2H-SnS2 (P-3m1) by optB88-vdW => elastic constant C33 28.5 GPa, elastic constant C44 9.5 GPa, elastic constant C66 43.2 GPa [experiment: C33 39 GPa (2H (also labelled 1T), trigonal berndtite, single crystal, 295 K, rho*v_L^2 from time-domain Brillouin scattering velocity)]
InAu$_{2}$Ca (#194) by GGA-PBEsol => elastic constant C33 127.9 GPa, elastic constant C44 32.64 GPa, Poisson's ratio (Hill average) 0.327, longitudinal speed of sound in a polycrystal 3.429 km/s, transverse speed of sound in a polycrystal 1.738 km/s, elastic Debye temperature 208.2 K
TiO (#189) by GFN1-xTB (tight binding) => elastic constant C33 315.6 GPa, elastic constant C44 48.19 GPa, Poisson's ratio (Hill average) 0.328, longitudinal speed of sound in a polycrystal 6.934 km/s, transverse speed of sound in a polycrystal 3.506 km/s, elastic Debye temperature 541.4 K [experiment: TiO (phase not stated): Debye temperature 436 K (calorimetric, from heat capacity near 40 K, apparently counted per formula unit rather than per atom)]
Hf$_{6}$N$_{2}$O (#162) by GGA-PBEsol => elastic constant C33 343.5 GPa, elastic constant C44 106.4 GPa, Poisson's ratio (Hill average) 0.257, longitudinal speed of sound in a polycrystal 4.962 km/s, transverse speed of sound in a polycrystal 2.838 km/s, elastic Debye temperature 380.9 K
beta-brass (CuZn) (Pm-3m) by r2SCAN+rVV10 => elastic constant C33 154 GPa, elastic constant C44 103 GPa, elastic constant C66 103 GPa [experiment: C44 82.4 GPa (experiment)]
HfBaN$_{2}$ (#129) by r²SCAN => elastic constant C33 140.3 GPa, elastic constant C44 36.17 GPa, Poisson's ratio (Hill average) 0.325, longitudinal speed of sound in a polycrystal 4.671 km/s, transverse speed of sound in a polycrystal 2.379 km/s, elastic Debye temperature 303.8 K
La$_{3}$GeN (#127) by GGA-PBEsol => elastic constant C33 130.2 GPa, elastic constant C44 32.14 GPa, Poisson's ratio (Hill average) 0.311, longitudinal speed of sound in a polycrystal 4.242 km/s, transverse speed of sound in a polycrystal 2.220 km/s, elastic Debye temperature 255.0 K
rutile MnF$_{2}$ by OFR2 => elastic constant C33 162 GPa, elastic constant C44 25.4 GPa, elastic constant C66 69.2 GPa [experiment: C33 169.1 GPa (single crystal, 200 K, ultrasonic velocity), C44 30 GPa (rutile, single crystal, ultrasonic light diffraction), C66 67.7 GPa (rutile, single crystal, ultrasonic light diffraction)]
VNbLi$_{2}$S$_{4}$ (#187) by r²SCAN => elastic constant C33 142.4 GPa, elastic constant C44 50.66 GPa, Poisson's ratio (Hill average) 0.208, longitudinal speed of sound in a polycrystal 6.569 km/s, transverse speed of sound in a polycrystal 3.987 km/s, elastic Debye temperature 528.6 K
fcc Pb by HSE06+D3 => elastic constant C33 62.4 GPa, elastic constant C44 23.2 GPa, elastic constant C66 23.2 GPa [experiment: C44 14.4 GPa (single crystal, 293 K, ultrasonic)]
TaHf$_{2}$Se$_{2}$Te$_{4}$ (#156) by rVV10 => elastic constant C33 45.51 GPa, elastic constant C44 13.81 GPa, Poisson's ratio (Hill average) 0.229
BaB$_{6}$ (#221) by r2SCAN+rVV10 => elastic constant C33 402 GPa, elastic constant C44 116 GPa, elastic constant C66 116 GPa
IrKO$_{2}$ (#164) by HSE => elastic constant C33 247.4 GPa, elastic constant C44 24.35 GPa, Poisson's ratio (Hill average) 0.307, longitudinal speed of sound in a polycrystal 4.928 km/s, transverse speed of sound in a polycrystal 2.598 km/s, elastic Debye temperature 365.4 K
paraelectric SbSI by optB88-vdW => elastic constant C33 29.3 GPa, elastic constant C44 18.7 GPa
AlB2-type HfB2 (P6/mmm) by r2SCAN+D4 => elastic constant C33 466 GPa, elastic constant C44 276 GPa, elastic constant C66 284 GPa
AuSr$_{2}$LiO$_{4}$ (#123) by GGA-PBEsol => elastic constant C33 163.8 GPa, elastic constant C44 38.85 GPa, Poisson's ratio (Hill average) 0.277, longitudinal speed of sound in a polycrystal 4.959 km/s, transverse speed of sound in a polycrystal 2.753 km/s, elastic Debye temperature 381.2 K